Computed values

r2SCAN gives the (110) surface of KBaHgSb (F-43m) (11.6 Å film) a calculated direct gap Eg,dir of 1.163 eV. TASK gives InAl₂PAs₂ (#44) a calculated direct gap Eg,dir of 2.856 eV. HSE06 gives β-molybdenum disilicide (#180) ((101̄0)-plane biaxial strain: -0.8%) a calculated direct gap Eg,dir of 1.082 eV, a ΔE vs. the undeformed cell of 3.049 meV/atom and a direction-averaged in-plane stress σip (positive for tension) of -4.536 GPa. HSE06 predicts that BaSbH (#1) ((010)-plane biaxial strain: -1.5%) has a calculated direct gap Eg,dir of 1.088 eV. HSE06 gives Na3TeF (Pm-3m) a calculated direct gap Eg,dir of 3.405 eV and a harmonic mean of the directional hole effective masses of 0.768 mₑ. HSE06 predicts that La₂YScO₆ (#187) has a calculated direct gap Eg,dir of 3.030 eV. B3LYP predicts that RaSrSTe (R3m) (+3% uniaxial strain along [0001], other dimensions held) has a calculated direct gap Eg,dir of 3.348 eV. In experiments on CaF2 (Fm-3m), the smallest direct gap is 11.7 eV (fluorite, single crystal, Γ15-Γ1 interband transition, above exciton peak, reflection spectra). r2SCAN predicts that CaF₂ (calcium fluoride) (#225) (starting from the Immm structure) has a calculated direct gap Eg,dir of 8.240 eV. B3LYP predicts that CaOF (C2/m) (+2.4% biaxial strain in the (001) plane) has a calculated direct gap Eg,dir of 6.510 eV. PBEsol predicts that GaPOS₃ (#1) has a calculated direct gap Eg,dir of 2.967 eV. Experiment gives MoO3 (orthorhombic alpha-MoO3, Pnma) a smallest direct gap of 3.2 eV (nanostructure, diffuse reflectance spectroscopy). MVS gives MoO3 (Cmcm) (+2% uniaxial strain along [100]) a calculated direct gap Eg,dir of 1.256 eV. As measured, CdMg3Te4 (alloy, F-43m) has a band gap of 2.8 eV (film). BEEF-vdW gives CdMg₃Te₄ (#160) a calculated direct gap Eg,dir of 1.571 eV. PBEsol predicts that Ba3In2P4 (C2/c) has a calculated direct gap Eg,dir of 1.137 eV. PBEsol predicts that CdZnSeTe (#160) ((101̄0)-plane biaxial strain: +1.6%) has a calculated direct gap Eg,dir of 0.468 eV. Measurements on HfS3 (monoclinic ZrSe3-type, P21/m) find a smallest direct gap of 2.3 eV (nanostructure, UV-vis-NIR absorption). SOGGA11-X gives HfS₃ (hafnium trisulfide) (#11) (+3% uniaxial deformation along [010]) a calculated direct gap Eg,dir of 3.887 eV. mBEEF gives BaHfSb2O8 (C2/m) a calculated direct gap Eg,dir of 3.210 eV. HSE06 predicts that Ag₃AsSe₄ (#215) (remark: doubtful) has a calculated direct gap Eg,dir of 0.673 eV. HSE06 predicts that HgZn₇S₄Se₄ (#156) has a calculated direct gap Eg,dir of 1.264 eV. PBEsol predicts that Li₂AlBSe₄ (#82) has a calculated direct gap Eg,dir of 2.438 eV. HSE06+D3 gives C3H9ClSi (P21/m) (+3.6% shear strain between [001] and [010]) a calculated direct gap Eg,dir of 7.235 eV, a ΔE vs. the undeformed cell of 0.132 meV/atom and a τ of 0.129 GPa. PBEsol predicts that palmierite-type Ba₃Nb₂O₈ ((101̄0)-plane biaxial strain: -2%) has a calculated direct gap Eg,dir of 4.740 eV. HSE06 gives HfSeH₂ (#31) ([100] axis strained by +2%, remaining dimensions unchanged) a calculated direct gap Eg,dir of 0.772 eV, a ΔE vs. the undeformed cell of 3.297 meV/atom and a uniaxial stress (tension positive) of 4.587 GPa. evGW0@r2SCAN gives SbF3 (Ama2) (at 1.5 GPa) a calculated direct gap Eg,dir of 7.811 eV. GW (G0W0@r2SCAN) predicts that C₆H₃Cl₂NO₂ (#11) (at 2 gigapascals) has a calculated direct gap Eg,dir of 4.912 eV.